Nb2AlC MAX phase: theory against experiment

Transverse speed of sound
- calculated, PBE: 4.26 km/s
- calculated, MS2: 4.36 km/s
- calculated, LDA: 4.34 km/s
- calculated, BLYP: 4.07 km/s
- calculated, HSE06: 4.379 km/s
- calculated, r2SCAN+D3: 4.36 km/s
- calculated, PBE+D3: 4.34 km/s
- calculated, PBEsol: 4.319 km/s
- calculated, revTPSS: 4.34 km/s
- calculated, BEEF-vdW: 4.27 km/s
- calculated, optB88-vdW: 4.21 km/s
- calculated, r2SCAN+rVV10: 4.34 km/s
- calculated, r²SCAN: 4.32 km/s
- calculated, OFR2: 4.27 km/s
- experiment: 4.306 km/s (polycrystal, ultrasonic speeds of sound)

Band gap
- calculated, PBE: 0.00 eV
- calculated, r2SCAN-L: 0.00 eV
- calculated, WC: 0.00 eV
- calculated, LDA: 0.00 eV
- calculated, rev-vdW-DF2: 0.00 eV
- calculated, HSE06: 0.00 eV
- calculated, SCAN: 0.00 eV
- calculated, optPBE-vdW: 0.00 eV
- calculated, PBEsol: 0.00 eV
- calculated, TM: 0.00 eV
- calculated, r2SCAN+SOC: 0.00 eV
- calculated, MS0: 0.00 eV
- calculated, r2SCAN+rVV10: 0.00 eV
- calculated, r²SCAN: 0.00 eV
- experiment: 0 eV (MAX phase, a metal, no gap)

Heat capacity at 300 K
- calculated, r²SCAN: 82.4 J/(K mol Nb2AlC)
- experiment: 86 J/(mol K) (heat capacity, ceramic, 298 K)

Bulk modulus
- calculated, HSE06: 184 GPa
- calculated, PET-OMat-S (machine-learned potential): 161.2 GPa
- calculated, PBE0: 181 GPa
- calculated, rVV10: 174 GPa
- calculated, r2SCAN0: 191 GPa
- calculated, PBE: 174 GPa
- calculated, r²SCAN: 185 GPa
- calculated, PBEsol: 184 GPa
- calculated, LDA: 192 GPa
- calculated, OFR2: 186 GPa
- calculated, vdW-DF3-opt2: 181 GPa
- calculated, SCAN: 187 GPa
- calculated, MS2: 185 GPa
- calculated, rev-vdW-DF2: 180 GPa
- experiment: 165 GPa (polycrystal, ultrasonic speeds of sound)
- experiment: 208 GPa (anvil cell compression)
- experiment: 209 GPa (MAX phase)

Poisson's ratio
- calculated, HSEsol: 0.225
- calculated, HSE06: 0.225
- calculated, vdW-DF3-opt2: 0.233
- calculated, vdW-DF2: 0.236
- calculated, revTPSS: 0.23
- calculated, PBEsol: 0.228
- calculated, LDA: 0.232
- calculated, SevenNet-0 (machine-learned potential): 0.359
- calculated, PBE0: 0.208
- calculated, r²SCAN: 0.233
- calculated, revPBE+D3: 0.23
- calculated, r2SCAN+rVV10: 0.235
- calculated, PBE+D3: 0.231
- calculated, PBE: 0.228
- experiment: 0.21

Thermal expansion at 300 K
- calculated, r²SCAN: 6.4 10⁻⁶/K
- experiment: 8.7 10⁻⁶/K (211 MAX phase, polycrystal, dilatometry)